Q: What does SevenNet-0 (machine-learned potential) give for CuMoTi₂ [P4/mmm]?
A: The lowest Γ-point phonon frequency excluding acoustic modes (imaginary reported as negative) is 88.75 cm⁻¹.

Q: What does GGA-PBEsol give for SiO₂ [C2]?
A: The atomic volume is 17 Å³/atom.
Experimentally, SiO2 (P3121) has a volume of 12.58 Å³/atom (diffraction).